We ran r2SCAN on NdAgTe2 in P-3m1 (remark: 4f moments left out) and found that its net magnetization is 0.00 μB per atom. We ran r2SCAN on Cs₃CuO₂ in P2₁/m and found that its ΔEf is -1.13 eV/atom. We ran SCAN on alpha-GeTe in R3m (+0.8% biaxial strain in the (0001) plane) (remark: doubtful) and found that its mh* (harmonic average over directions) is 0.124 m0. In the lab, GeTe (R3m) shows a hole mass of 0.3 m_e (2e+20 carriers per cm³, density-of-states). We ran r²SCAN+U on NaMnSbO₃ in P-1 and found that its E_compound − E_competing phases is 76 meV/atom. We ran r2SCAN on MgPdF₄ in I4/mcm and found that its net magnetization is 0.00 μB per atom. We ran LAK on gamma-Mg₂SiO₄ (uniaxial strain ∥ [001]: +2.4%, transverse dimensions constant) (remark: doubtful) and found that its mh* (harmonic average over directions) is 5.453 m0. When CaHo2S4 in Pnma is calculated with r²SCANh (remark: 4f levels left out), the calculated VBM–CBM gap is 2.47 eV. We ran LDA on TaWB₂ in Amm2 and found that its volume per atom is 10.5 Å³/atom. We ran PBEsol on YScAlN₃ in P3m1 ((0001) biaxial strain, ε = -2%) and found that its εzz (z normal to the (0001) plane) is 0.909 %. When cubic Mg₂Si is calculated with r²SCAN+rVV10, the volume per atom is 21.0 Å³/atom. Measurements on it find a volume of 21.22 Å³/atom (diffraction). We ran r2SCAN on Sr3W2O9 in R-3c and found that its theoretical density is 6.89 g/cm3, its E_compound − E_competing phases is 68 meV/atom and its cohesive energy is 6.21 eV/atom. We ran PBEsol on Zr₂HfC in P6₃/mmc and found that its mean density of states in a window of roughly ±0.2 eV centred on EF is 0.527 states/eV per atom, its modulus of rigidity (Hill average) is 77.20 GPa, its Young's modulus (Voigt–Reuss–Hill average) is 193.3 GPa, its elastic stiffness coefficient c11 is 270.2 GPa, its elastic stiffness coefficient c12 is 79.37 GPa and its elastic stiffness coefficient c13 is 66.96 GPa. We ran PBEsol on CuAl₃ in R-3m and found that its elastic stiffness coefficient c13 is 85.26 GPa, its elastic stiffness coefficient c33 is 157.7 GPa, its elastic stiffness coefficient c44 is 53.07 GPa, its isotropic Poisson ratio (VRH) is 0.324, its longitudinal sound velocity vl (polycrystalline) is 6.074 km s⁻¹ and its polycrystalline transverse sound velocity is 3.102 km s⁻¹. We ran r²SCAN+U on Ca₄Mn₃SnO₁₂ in P2₁/c and found that its theoretical density is 4.85 g/cm3 and its E_compound − E_competing phases is 31 meV/atom. We ran r²SCAN+rVV10 on wurtzite CdS and found that its compression modulus is 63 GPa. Experimentally, it has a bulk modulus of 62 GPa (wurtzite, 298 K). When La₂Fe₂O₃S₂ in I4/mmm is calculated with HSE06, the calculated minimum direct band gap is 2.94 eV. When Cs₂Cd₃Pb in Pmma is calculated with r2SCAN, the net magnetization is 0.00 μB per atom. When Na₃VSe₄ in I-43m is calculated with PBE, the theoretical density is 3.58 g/cm3, the E_compound − E_competing phases is -26 meV/atom and the cohesive energy is 3.29 eV/atom. When CsAu in Pm-3m (at 3 GPa) is calculated with PBE0, the calculated smallest direct gap is 1.779 eV. When BaSc₂O₄ in C2/c is calculated with G0W0 with the Bethe-Salpeter equation (from r²SCAN), the calculated Eg^opt (G0W0+BSE) is 5.74 eV, the G0W0-BSE energy of the first direct exciton is 5.74 eV and the calculated binding energy of the exciton associated with the optical gap is 0.69 eV. When Rb₂LiGaF₆ in P4/mmm is calculated with HSE06, the calculated minimum direct band gap is 7.47 eV. We ran r2SCAN on Sr2ZnTeO6 in P21/c and found that its volume per atom is 12.6 Å³/atom. We ran PBE+D3(BJ) on ordered Zn₀.₅Hg₀.₅Se in P3m1 and found that its minimum optical phonon frequency ω_min at the Γ point (imaginary modes negative) is 26.92 cm-1. We ran r²SCAN+rVV10 on Lu₂SnTe₄ in C2/m and found that its theoretical density is 7.09 g/cm3, its E_compound − E_competing phases is 44 meV/atom and its cohesive energy is 4.38 eV/atom. We ran r2SCAN on Mo₃S₄ in Pbam and found that its theoretical density is 6.17 g/cm3, its E_compound − E_competing phases is 208 meV/atom, its cohesive energy is 4.73 eV/atom and its DOS(EF) is 0.48 per eV per atom. Measurements on Mo3S4 (R-3) find a density of 5.2 g/cm³ (X-ray density from lattice parameters). When Mg2PdPt in P4/mmm is calculated with r2SCAN, the theoretical density is 9.35 g/cm3, the E_compound − E_competing phases is 5 meV/atom, the cohesive energy is 4.12 eV/atom and the DOS(EF) is 0.21 per eV per atom. We ran PBEsol on AuCuSn₂ in P-3m1 and found that its calculated VBM–CBM gap is 0.00 eV. When Pt₃B in Imma is calculated with r2SCAN, the theoretical density is 18.05 g/cm3, the cohesive energy is 6.01 eV/atom and the DOS(EF) is 0.51 per eV per atom. We ran HSE06 on CsBF₄ in P4/nbm and found that its volume per atom is 18.7 Å³/atom. In experiments on CsBF4 (Pnma), the volume is 18.12 Å³/atom (diffraction). When BiCuTe₂ in P-3m1 is calculated with r²SCAN+rVV10, the volume per atom is 28.9 Å³/atom. When MgFeNi₂B₂ in P6₂ (treated as non-magnetic) is calculated with r2SCAN, the volume per atom is 9.8 Å³/atom. When Ir3PdP in P4/nmm is calculated with r2SCAN, the theoretical density is 16.42 g/cm3, the E_compound − E_competing phases is 77 meV/atom, the cohesive energy is 6.02 eV/atom and the DOS(EF) is 0.67 per eV per atom.